CaMg2TeO6 (R3) | r²SCAN+rVV10 | volume per atom 11.3 A^3/atom
thallium copper selenide TlCu2Se2 (I4/mmm) | r²SCAN | volume per atom 21.3 A^3/atom
cadmium telluride CdTe | GGA-PBEsol | volume per atom 34.2 A^3/atom; vs observed: volume 34.01 Å³/atom (diffraction)
NbSe2ICl (P-1) | r²SCAN+rVV10 | volume per atom 26.8 A^3/atom
strontium iron rhodium oxide Sr3Fe2RhO9 (P4/mmm) | r²SCAN | volume per atom 11.6 A^3/atom
KC8 (P6/mmm) | GGA-PBEsol | volume per atom 12.4 A^3/atom
B1 MgTe | PBE+D3 | volume per atom 26.0 A^3/atom; vs observed: MgTe (P63mc): volume 33.00 Å³/atom (diffraction)
Al2NP (R3m) | GGA-PBEsol | volume per atom 14.9 A^3/atom
intermetallic La5Ru2Tl (I4/mcm) | GGA-PBE | volume per atom 29.4 A^3/atom
InAl2PAs2 (P3m1), -2.25% uniaxial strain along [1-100] | PET-OMat-S (machine-learned potential) | volume per atom 24.2 A^3/atom
hafnium zirconium titanium nitride HfZrTiN3 (I4mm) | PET-OMat-S (machine-learned potential) | volume per atom 11.3 A^3/atom
Ga2CO (R3m) | GGA-PBEsol | volume per atom 12.3 A^3/atom